Simulation summary

At the r2SCAN level, γ-magnesium silver antimonide shows a volume of 23.0 Å³ per atom. In the lab, MgAgSb (I-4c2) shows a volume of 22.27 Å³/atom (diffraction).
According to EAM (force field), TiW4 in P-1 has a volume of 16.2 Å³ per atom.
According to r2SCAN, NbInSn in P-1 has a volume of 22.5 Å³ per atom.
According to r2SCAN, Ti3V in Fm-3m has a volume of 16.9 Å³ per atom.
According to r2SCAN, Cd₂Ge₃O₈ in C2/m, No. 12 (uniaxial strain ε = +2.4% along [100]) has a volume of 11.6 Å³ per atom.
At the vdW-DF2 level, ordered WS₁.₅Te₀.₅ in P3m1, No. 156 (uniaxial strain ε = +1% along [112̄0]) shows a volume of 22.5 Å³ per atom.
At the r2SCAN level, KBC₉N₃F₅ in P2₁/c, No. 14 shows a volume of 14.8 Å³ per atom. In the lab, it shows a volume of 14.65 Å³/atom (123 K, diffraction).
According to rVV10, 1T-palladium diselenide has a volume of 21.1 Å³ per atom. As measured, PdSe2 (Pbca) has a volume of 21.20 Å³/atom (diffraction).